DFT results

## Ba8Sr7Y9Al8O39N [Pm], site: Y1
an estimate of Ce³⁺'s light (PBEsol ΔSCF and a learned potential's force constants) results
Ce(III) luminescence Stokes shift (est.): 0.29 eV
predicted full width at half maximum of each of the two Ce³⁺ emission sub-bands at 300 K: 223 meV

## Al2 Mg2 N4 Sr1 [P4/m, #83]
an estimate of Ce³⁺'s light (PBEsol ΔSCF and a learned potential's force constants) results
Ce(III) luminescence Stokes shift (est.): 0.17 eV
predicted full width at half maximum of each of the two Ce³⁺ emission sub-bands at 300 K: 177 meV

## K1 Lu1 O2 [R-3m, #166]
an estimate of Ce³⁺'s light (PBEsol ΔSCF and a learned potential's force constants) results
Ce(III) luminescence Stokes shift (est.): 0.19 eV
predicted full width at half maximum of each of the two Ce³⁺ emission sub-bands at 300 K: 189 meV